DFT results

tetragonal ScAlN₂ (P4/nmm, No. 129); HSE06; calculated band-gap energy 1.28 eV
rhombohedral Ge (R3̄m, No. 166); HSE06 (remark: doubtful); calculated band-gap energy 0.00 eV
trigonal In₅AlN₃P₃ (P3m1, No. 156); LDA; calculated band-gap energy 0.00 eV
orthorhombic Sm₄GaSbS₉ (Aea2, No. 41); HSE06 (remark: 4f levels left out); calculated band-gap energy 3.08 eV; vs observed: band gap = 2.23 eV (orthorhombic)
tetragonal Pt₄Ag₂InGa (P4/mmm, No. 123), (001) plane strained biaxially by +1%; MS-B86bl; calculated band-gap energy 0.00 eV
trigonal Li₂BaMg(PO₄)₂ (P3̄, No. 147); GW (G0W0 from r²SCAN); calculated band-gap energy 9.38 eV
Ca3BrCl5 (Cmmm); r²SCAN+rVV10; calculated band-gap energy 5.52 eV
monoclinic Ba₈RhPt₂Ag (P2/m, No. 10); r2SCAN; calculated band-gap energy 0.00 eV
tetragonal OF₂ (I4₁/amd, No. 141); HISS; calculated band-gap energy 7.33 eV
orthorhombic NaLiY₂F₈ (Cmcm, No. 63); HSE06; calculated band-gap energy 9.60 eV
monoclinic AcBrCl₂ (Pm, No. 6); HSE06; calculated band-gap energy 5.80 eV
tetragonal ZrTe₃ (P4/mmm, No. 123); r²SCAN+SOC; calculated band-gap energy 0.00 eV; vs observed: ZrTe3 (monoclinic, P21/m): band gap = 0 eV (a metal, no gap)
monoclinic VTi₃Si₂Ge₂ (Pm, No. 6), cell parameters taken from ZrTi₃Si₂Ge₂; HSE06; calculated band-gap energy 0.00 eV
Nowotny–Juza LiZnN, structure relaxed at the r²SCAN level; an optimally tuned hybrid with spin-orbit coupling; calculated band-gap energy 1.97 eV; vs observed: band gap = 1.98 eV (photoacoustic spectroscopy)
rhombohedral NaAuI₂ (R3̄m, No. 166); HSE06; calculated band-gap energy 3.49 eV
rhombohedral VHfCN (R3m, No. 160), uniaxial [11̄00] strain of -1.5%; r2SCAN; calculated band-gap energy 0.00 eV